First-principles data

Compound; Symmetry; Case; measured; Functional; Remark; Result
KCuMg3V3O12; C2/c; -; -; r²SCAN+U; -; formation energy -2.5 eV/atom
Sc2O2Se; P-3m1; -; -; rVV10; -; electron effective mass 0.79 m0
Sc8MnGa2; Immm; -; -; r²SCAN; -; "bare plasma frequency ωpl 1.20 eV; RMS Fermi velocity 1.49 ×10⁵ m/s; resistivity–mean free path product (ρλ) 56.8 ×10⁻¹⁶ Ω m²; smallest intraband plasma frequency 0.77 eV; Drude plasma energy (maximum over directions) 1.38 eV; resistivity–mean free path product along the best axis 39.2 ×10⁻¹⁶ Ω m²"
chalcopyrite CuAlSe2; I-42d; +3% biaxial strain in the (100) plane; unstrained CuAlSe2 (chalcopyrite, I-42d): a = 5.602, c = 10.95 Å, density = 4.7 g/cm³; HSE06; -; "unit cell dimension c 11.37 Å; density ρ 4.608 g/cm3; mean nearest-neighbour distance 2.429 Å; shortest bond length from Al to its first coordination sphere 2.415 Å; largest Al–ligand distance in the first coordination shell 2.419 Å; out-of-plane strain normal to (100) -3.497 %"
Sn3HgS4; Cmmm; -; -; r²SCAN; -; minimum optical phonon frequency ω_min at the Γ point (imaginary modes negative) -69.08 cm^-1
VMn2; I4/mmm; -; -; r²SCAN; without LO-TO splitting; maximum zone-center phonon frequency (no LO-TO splitting) 355 cm^-1
KCrS2O8; P-3; -; a = 4.756, c = 8.048 Å (298 K, neutron powder diffraction); HSE06; -; "cell parameter a 4.799 Å; unit cell dimension c 8.249 Å"
LaAg2BiO2Se2; P4mm; electron carriers; -; HSE06 + spin-orbit coupling; -; "Seebeck coefficient (1e+18 cm⁻³ doping, 300 K) -322 uV/K; Seebeck coefficient (1e+19 cm⁻³ doping, 300 K) -140 uV/K; Seebeck coefficient (1e+20 cm⁻³ doping, 300 K) -39 uV/K"
Ti3Ru2Cu; P4/mmm; -; -; r²SCAN; -; DOS near EF (about ±0.2 eV) 0.678 states/eV per atom
(100) Ni3Cu2P8 surface; P-1; no spin; -; r²SCAN; perhaps lowered by a distortion; surface energy γ 0.3 J m⁻²
Y2Ag2S2TeSe; P1; -; -; r²SCAN+rVV10; -; electron effective mass 0.43 m0
(11-21) ErAgPb surface; P-62m; terminated by AgPb over Er; -; r²SCAN; -; workfunction 3.9 eV
SrMnF6; P312; -; -; HSE06; -; max. atomic spin moment ms 2.875 Bohr magnetons
Bi(0001) on NiGe(011) (MnP structure); -; -; -; r²SCAN+rVV10; -; "work of separation 1.01 J m⁻²; adhesion work (no more than twice the surface energy of the metal) 0.62 J m⁻²; contact angle (CA) 0 °; interfacial separation 1.56 Å"
La3Pd2Zn9; Immm; -; -; r²SCAN; -; "principal component of the electric field gradient at the palladium site 9.29 ×10²¹ V/m²; Pd-site field-gradient asymmetry parameter 0.58; modulus of the palladium nuclear quadrupole coupling e²Qq/h 148 MHz; frequency of the uppermost Pd NQR line 42.0 MHz"
Ca3MgTe4; P4/mmm; -; -; r²SCAN+rVV10; -; "E above hull 36 meV per atom; crystal binding energy relative to isolated atoms 3.98 eV/atom; density ρ 4.44 g/cm3; formation energy with SOC -1.658 eV/atom"
Ni3S; C2; -; -; r²SCAN; -; "mean Bader charge on nickel atoms 0.23 e; mean Bader charge on sulfur atoms -0.70 e"
AgTiO3; P-1; -; -; r²SCAN; -; "average Bader volume per Ag atom 17.0 Å3; average Bader volume per Ti atom 7.1 Å3; average Bader volume per O atom 12.6 Å3"
orthorhombic CaSiN2; -; at 600 K; -; r²SCAN; -; "median mean free path (MFP) of heat-conducting phonons 6.3 nm; median phonon group velocity (heat-carrying modes) 3.6 km s⁻¹; median phonon lifetime (heat-carrying modes) 1.5 ps"
LiMn4Ge3Te8; P4mm; -; -; r²SCAN; -; "max. atomic moment 4.12 Bohr magnetons; saturation magnetization 0.00 T; unsigned degree of spin polarisation at EF 0.00 %; energy advantage of parallel spin alignment over the best alternative arrangement -427.4 meV per magnetic atom"
RaY2PdO5; P4/mbm; -; -; r²SCAN; -; electron effective mass 3.70 m0
Na4CdU3N8; R-3m; europium replacing sodium (Eu_Na), site 3a at 0 0 0, in equilibrium with the phases into which the crystal would decompose; -; r²SCAN with HSE06 band edges; further charges may be stable; formation energy for EF in the middle of the band gap -0.07 eV
Zr2Pd2In; P4/mbm; -; -; r²SCAN; -; average interband ε₂ between 800 and 2500 nm 34
Hf2Ge; I4/mcm; +1.5% shear strain between [001] and [110]; -; GGA-PBEsol; -; minimum optical phonon frequency ω_min at the Γ point (imaginary modes negative) 94.49 cm^-1
Zr2Mo3Cr; R-3m; -; -; r²SCAN; -; maximum integrated spin magnetization within an atomic sphere 2.31 Bohr magnetons
Y5Ga2Sn; I4/mcm; -; -; r²SCAN; -; "ρλ along the worst axis 42.6 ×10⁻¹⁶ Ω m²; transport spin polarization 12 %"
Na2NiPuO6; P21/c; -; -; r²SCAN+U shifted to the HSE06 gap; -; "refractive index at 589 nm for light polarized along b 2.82; refractive index (589 nm, 14° from c) 3.11; index of refraction at 589 nm along a principal axis tilted 50° from a 3.15"
Pd5AuIn2; I4/mmm; -; -; r²SCAN; -; "shear modulus of elasticity 51.9 GPa; modulus of elasticity 140 GPa; ν 0.35; density ρ 12.2 g/cm3; B 158 GPa; A^U 0.76"
rutile MgF2; P42/mnm; scandium replacing magnesium (Sc_Mg); -; r²SCAN with HSE06 band edges; -; zero-phonon line energy E_ZPL for capture of a hole by the defect with charge 0 7.72 eV
Pd2Cu5; C2/c; -; -; GGA-PBEsol; -; volume per atom 12 Å3/atom
Li2CdIn; F-43m; -; -; LAK; doubtful: it includes the strain energy of another functional's geometry; formation energy -0.3 eV/atom
YAlO3; R-3c; -; -; r²SCAN; -; "principal component of the electric field gradient at the yttrium site 9.04 ×10²¹ V/m²; Y-site field-gradient asymmetry parameter 0.00; principal component of the electric field gradient at the aluminum site 0.34 ×10²¹ V/m²; Al-site field-gradient asymmetry parameter 0.00; modulus of the aluminum nuclear quadrupole coupling e²Qq/h 1.21 MHz; frequency of the uppermost Al NQR line 0.364 MHz"